DFT results

1. orthorhombic B4CY2 [#71]: DFT-r2SCAN free-carrier plasma frequency 4.43 eV, vF,rms 6.30 ×10⁵ m/s, resistivity–mean free path product (ρλ) 17.2 ×10⁻¹⁶ Ω m², min. plasma freq. 3.75 eV, largest principal plasma frequency 4.96 eV, product of bulk resistivity and mean free path (ρ0λ) along the optimal axis 13.6 ×10⁻¹⁶ Ω m²
2. Sr0.5Pb0.5Sn0.25Ti0.75O3/La0.5Y0.5ScO3 on La0.5Y0.5ScO3(001): a dielectric-dependent hybrid + SOC valence band offset Ev(Sr0.5Pb0.5Sn0.25Ti0.75O3) − Ev(La0.5Y0.5ScO3) 0.783 eV, computed bandgap of Sr0.5Pb0.5Sn0.25Ti0.75O3 2.795 eV, computed bandgap of La0.5Y0.5ScO3 6.313 eV
3. triclinic C28H36S2 [#2]: r2SCAN+rVV10 nearest-neighbour bond length d(C–H) 1.08 angstrom, closest C–C contact distance 1.36 angstrom, nearest-neighbour bond length d(C–S) 1.73 angstrom
4. NaPt2Au3O6 [C2/m]: HSEsol volume 12.8 Å³ per atom
5. ScPt2Ag [P4/mmm]: r2SCAN-L volume 16.6 Å³ per atom
6. trigonal VS2 (vanadium(IV) sulfide) [#143]: r2SCAN+rVV10 interlayer slip barrier per unit area 0.29 meV Å⁻², interlayer sliding barrier (at the harder gap if there are two) 0.30 meV Å⁻²
7. Sc3RuC4 [C2/m]: DFT-r2SCAN L* (CIELAB colour) 72, a* 0.00, b* value 1, colour coordinate C* (CIELAB) 1
8. tetragonal Ga3GeNiY [#107]: DFT-r2SCAN bulk modulus K 93 GPa
9. chalcopyrite silver indium ditelluride, native Te interstitial: r2SCAN+rVV10 with HSE06 band edges number of unpaired electrons in the +1 charge state 1, number of unpaired electrons in the 0 charge state 0.00
10. triclinic As4Br4Cl2F7ORb3 [#1]: DFT-r2SCAN bulk modulus K 9 GPa
11. cubic Cs2F6GaLi [#225]: DFT (LDA) computed band gap 6.18 eV
12. SnSi3As4S4 [P1]: M06-HF computed band gap 5.88 eV
13. tetragonal Ce4O10W [#87]: r2SCAN+U nearest-neighbour bond length d(W–O) 2.20 angstrom, nearest-neighbour bond length d(Ce–O) 2.32 angstrom
14. trigonal Mg3RuZn8 [#156]: DFT-HSE06 density of electronic states g(E) within roughly 0.4 eV on either side of the Fermi level 0.208 states/eV per atom
15. AgAuTe4 [P2/c]: DFT (LDA) G (polycrystalline average) 26.3 GPa, Young's modulus (isotropic average) 65.2 GPa, Poisson's ratio (polycrystalline average) 0.237, stiffness matrix element C11 76.3 GPa, stiffness matrix element C12 31.8 GPa, stiffness matrix element C13 27.4 GPa
16. monoclinic C2LiNa5Ni2O14P2 [#6]: r2SCAN+U computed band gap 4.05 eV
17. Ni [Fm-3m]: r2SCAN+rVV10 spin contribution to the Ni magnetic moment 0.81 μB; vs measured: ordered moment 0.62 μB (for Ni, neutron scattering)
18. tetragonal PtZn3 [#139]: DFT-r2SCAN in-plane ρλ product 9.997 10⁻¹⁶ Ω m², ρλ product along [001] 17.09 10⁻¹⁶ Ω m²
19. InGaSb2 covered by amorphous MgO: dielectric-dependent PBE0 (remark: a learned potential made the glass; this method failed its lab check) computed band-gap energy of the gate insulator 5.660 eV
20. orthorhombic Co3Ni2PtW2 [#25], on the lattice of Fe2Co3PtNi2: DFT-HSE06 computed band gap 0.00 eV
21. Sr4SbAsO [I4mm]: r2SCAN+rVV10 me* 0.29 m0
22. tetragonal Ge2Ni2Sr [#129]: DFT-r2SCAN Bader partial charge averaged over Sr sites 1.36 e, Bader partial charge averaged over Ni sites -0.37 e, Bader partial charge averaged over Ge sites -0.31 e
23. K2B4O5(OH)4·H2O [P-1]: DFT-r2SCAN me* 0.62 m0
24. monoclinic Cr3S2Se2 [#12]: DFT-r2SCAN Bader partial charge averaged over Cr sites 1.27 e, Bader partial charge averaged over Se sites -0.82 e, Bader partial charge averaged over S sites -1.09 e
25. HgCd2STe2 [C2]: PET-OMat-S (machine-learned potential) bulk modulus K 33 GPa
26. tetragonal HfMnSi [#129]: DFT-r2SCAN volume 15.4 Å³ per atom
27. AgCd2GaO4 [I-42m], holes: r2SCAN + SOC (remark: The undoped crystal's own electrons and holes change the coefficient by 10 μV/K or more up to 10²⁰ per cm³ at 300 K, up to 10²¹ at 600 K and up to 10²¹ at 900 K, and the second set's often at heavier doping and lower temperature too. Those values, of which some even have their sign reversed, hang on the overlap, and on giving electrons and holes the same relaxation time. r2SCAN can close a real gap. HSE06 gives these bands a gap of 1.07 eV) highest power factor normalised by the relaxation time at 300 K 25 ×10¹⁰ W/(m K² s), highest power factor normalised by the relaxation time at 600 K 29 ×10¹⁰ W/(m K² s), highest power factor normalised by the relaxation time at 900 K 17 ×10¹⁰ W/(m K² s)
28. monoclinic AuO8P2Pa [#12]: DFT-r2SCAN energy above the ground-state hull 17 meV per atom, cohesion energy 5.76 eV/atom, mass per unit volume 4.74 g cm⁻³, SOC-corrected formation energy -2.489 eV/atom
29. tetragonal MgPd6V [#123]: DFT-r2SCAN worst-axis resistivity scaling figure of merit ρ0 × λ 23.0 ×10⁻¹⁶ Ω m²
30. C6H10N4O [P-1]: r2SCAN+rVV10 formation enthalpy -0.17 eV/atom
31. orthorhombic TiAl (titanium monoaluminide) [#62]: DFT-r2SCAN optical reflectivity R at 450 nm 54 %, optical reflectivity R at 550 nm 54 %, optical reflectivity R at 633 nm 52 %, optical reflectivity R at 650 nm 53 %
32. trigonal Cl6CsHgMo [#149]: r2SCAN+U+rVV10 magnetic moment per atom 0.00 Bohr magnetons per atom